Table 4. Electron affinity of some elements
Element	EA (kJ/mol)
radon	unbound
thorium	59